Simulation summary

* AlTi<sub>2</sub>O<sub>5</sub> in Cmcm: r²SCAN+U formation enthalpy -3.3 eV per atom
* P63/mmc V2AlC(0001) on P21/m HfS3(001): r²SCAN+rVV10 (remark: this method failed a lab check: work of separation) work per unit area to separate the interface into two free surfaces 3.67 J/m²
* Hf3Co2IrGa3 in P-62m: r2SCAN meta-GGA 5d orbital population per Hf atom (occupied states) 3.1, occupied Hf 5d band centre relative to E<sub>F</sub> -2.51 eV, 3d orbital population per Co atom (occupied states) 7.8, occupied Co 3d band centre relative to E<sub>F</sub> -1.93 eV, 5d orbital population per Ir atom (occupied states) 8.0, occupied Ir 5d band centre relative to E<sub>F</sub> -3.22 eV
* CdScAsS in R3m: DFT (PBEsol) formation enthalpy -0.8 eV per atom
* In<sub>2</sub>Ge<sub>2</sub>Te<sub>5</sub> in Pm: r²SCAN+rVV10 magnetic moment per atom 0.0 μ_B/atom
* Fr2SiS3 in C2/m: r²SCAN+rVV10 effective mass of holes at 4° to the a-axis 3.7 m₀, m<sub>h</sub>* along b 5.1 m₀, effective mass of holes at 4° to the ab-plane normal 14 m₀
* InAlP2 in P-4m2: r²SCAN+rVV10 computed direct band gap 2.09 eV [lab value: Al0.5In0.5P (alloy, F-43m): smallest direct gap 2.69 eV (film, 5 K)]
* Hf<sub>3</sub>Zr<sub>2</sub>N<sub>4</sub> in C2/m: r2SCAN meta-GGA density of states at the Fermi level 0.453 per eV per atom
* SrNiRhGe<sub>2</sub> in P4/nmm: r2SCAN meta-GGA 4d orbital population per Rh atom (occupied states) 8.4, occupied Rh 4d band centre relative to E<sub>F</sub> -2.76 eV, 3d orbital population per Ni atom (occupied states) 8.9, occupied Ni 3d band centre relative to E<sub>F</sub> -1.86 eV, 4s orbital population per Ge atom (occupied states) 1.5, occupied Ge 4s band centre relative to E<sub>F</sub> -8.81 eV
* Rh<sub>2</sub>SiSb in P2<sub>1</sub>/m: DFT (PBEsol) elastic shear modulus 77 GPa, Young's modulus 202 GPa
* CaPtAl in P-62m, (10-10) surface, 11.8 Å film: r2SCAN meta-GGA average nearest-neighbor distance ⟨d<sub>NN</sub>⟩ 2.692 Å, slab thickness between the outermost nuclei 10.98 Å, closest atom–atom distance 2.512 Å
* thortveitite (Sc<sub>2</sub>Si<sub>2</sub>O<sub>7</sub>), hole transport: PBEsol on HSE06 bands (remark: At their thermal speed the carriers would travel less than 0.5 nm between collisions, so transport in bands, which the calculation assumes, doesn't hold) drift mobility at 300 K 2.9 cm²/(V s), weighted mobility (T = 300 K) 39 cm²/(V s), diffusion coefficient D at 300 K 0.075 cm²/s, τ<sub>m</sub>(300 K) 6.2 fs, percent of resistivity from LA and TA phonons (rounded to the nearest 5%) 5, conductivity effective mass at 300 K 3.7 m₀
* amorphous Zr37La31Al25Si7 oxide: r²SCAN+rVV10 (remark: a learned potential made the glass) harmonic c<sub>V</sub> at 100 K 0.184 J/g·K, harmonic c<sub>V</sub> at 150 K 0.278 J/g·K, harmonic c<sub>V</sub> at 200 K 0.352 J/g·K, harmonic c<sub>V</sub> at 250 K 0.407 J/g·K, harmonic c<sub>V</sub> at 300 K 0.448 J/g·K, harmonic c<sub>V</sub> at 400 K 0.501 J/g·K
* Ag<sub>2</sub>TiF<sub>8</sub> in P-3m1: r2SCAN meta-GGA (remark: elastically unstable) second-order elastic constant C<sub>11</sub> 72.1 GPa, second-order elastic constant C<sub>12</sub> 120 GPa, second-order elastic constant C<sub>13</sub> 34.6 GPa, second-order elastic constant C<sub>33</sub> 220 GPa, second-order elastic constant C<sub>44</sub> 11.8 GPa, second-order elastic constant C<sub>14</sub> 0.8 GPa
* LaPu<sub>2</sub>F<sub>11</sub> in Ibam: r²SCAN+U E_above_hull 49 meV per atom, D<sub>calc</sub> 5.54 g/cc
* C13H19NO3 in P21: HSE06 hybrid DFT computed band-gap energy 4.5 eV
* Hf<sub>3</sub>Cu<sub>2</sub>Zn<sub>3</sub> in P-62m, cadmium atom occupying a copper lattice site, substituted fraction x = 1/6: DFT (PBEsol) substitutional energy 1.0 eV
* CsNaMoBr6 in P312: HSE06 hybrid DFT computed band-gap energy 1.2 eV
* KVCl<sub>6</sub> in F-43m: MACE-MPA-0 (machine-learned potential) lowest zone-center optical phonon frequency (negative if imaginary) -31.06 cm⁻¹
* AcZr2F11 in Ibam: r2SCAN meta-GGA E_above_hull 11 meV per atom, crystal binding energy relative to isolated atoms 5.94 eV per atom, D<sub>calc</sub> 4.45 g/cc, DFT+SOC formation energy -4.184 eV per atom
* ordered Hg<sub>0.5</sub>Zn<sub>0.5</sub>Se in R3m: r²SCAN+rVV10 D<sub>calc</sub> 6.89 g/cc, decomposition energy ΔE<sub>d</sub> (compound minus competing phases) 43 meV per atom, crystal binding energy relative to isolated atoms 2.46 eV per atom
* KMgFe(PO<sub>4</sub>)<sub>2</sub> in P2<sub>1</sub>/c: r²SCAN+U unsigned quadrupole coupling constant (QCC) of Mg 5.07 MHz, highest Mg NQR frequency 1.47 MHz, EFG tensor eigenvalue V<sub>zz</sub> for Fe 4.05 ×10²¹ V/m², electric field gradient asymmetry η at the iron nucleus 0.45
* CaCuAsF in P4/nmm, same cell size and shape as SrCuAsF: HSE06 hybrid DFT density of states N(E) averaged over approximately E<sub>F</sub> ± 0.2 eV 0.328 states/eV per atom
* Cs<sub>2</sub>NaNbOF<sub>5</sub> in I4mm, neutral missing cesium atom, cell size N<sub>atoms</sub> = 30: r²SCAN+SOC (remark: doubtful: the average over energy may be far from the value at the Fermi level itself, and can even change the other way) density of states N(E) averaged over approximately E<sub>F</sub> ± 0.4 eV 0.289 states/eV per atom